Simulation summary

[r2SCAN+rVV10] Br6 Na1 U2 (space group P-3): total magnetic moment per atom = 0.78 μ_B/atom
[PBEsol] C1 Mg1 Ni3 (space group Pm-3m), -1% isotropic strain within the (001) plane: lowest zone-centre optic mode frequency (negative when imaginary) = 124.4 1/cm
[r²SCAN] C2 V1 W1 (space group R-3m): mean atomic volume = 9.7 Å^3/atom
[VASP (mBJ)] 0.7-micrometre layer of AlAs containing 5 × 10¹⁵ dopant atoms per cubic centimetre (remark: an upper limit): log10 of the tunneling current density at breakdown = -20 A/cm²
[HSE with spin-orbit coupling, exact exchange interpolated by composition] Ga2In2As3Sb under −1% strain: lower of the Γ–X and Γ–L valley separations = 0.490 eV
[PBE] Se2 Ta1 (space group Imm2): total magnetic moment per atom = 0.00 μ_B/atom
[PBEsol] Ruddlesden-Popper Sr2TiO4 (space group I4/mmm), at 4 GPa: computed smallest direct gap = 2.154 eV
[PBE+D3(BJ)] hexagonal GaTe (space group P63/mmc), sheet, 2 layers: cleavage energy = 0.31 J/m²
[HSE06] Al2 Cr1 S4 (space group I222): computed minimum direct band gap = 2.18 eV
[r²SCAN] Cs1 H1 Ni1 Se2 (space group P21/m): crystal density = 4.27 g cm⁻³, energy relative to the most stable decomposition products = 74 meV atom⁻¹, cohesive energy of the solid = 3.14 eV atom⁻¹
[r²SCAN] Na2MnAlH6 (space group Fm-3m), no spin: crystal density = 2.64 g cm⁻³, cohesive energy of the solid = 2.34 eV atom⁻¹
[effective-mass theory with HSE06 parameters and dopant level] Si with 7.5×10¹⁴ cm⁻³ Sb at −0.1% strain: E_bind = 34.9 meV, rms radius r_rms = 3.21 nm
[r2SCAN+rVV10] As1 Li1 Sr1 (space group Pnma): mean atomic volume = 22.9 Å^3/atom [measured: volume = 23.13 Å³/atom (295 K, diffraction)]
[r2SCAN+U] Cs1 Fe1 O4 Ti1 (space group Ima2): crystal density = 3.62 g cm⁻³, energy relative to the most stable decomposition products = 23 meV atom⁻¹
[r2SCAN+U] Co1 Cs1 O2 (space group I4122): crystal density = 4.96 g cm⁻³, energy relative to the most stable decomposition products = 47 meV atom⁻¹
[HSE06@PBE] Mg2 S2 Se1 Te1 Zn2 (space group P1), superlattice with a 2 + 2 repeat: computed band gap = 2.26 eV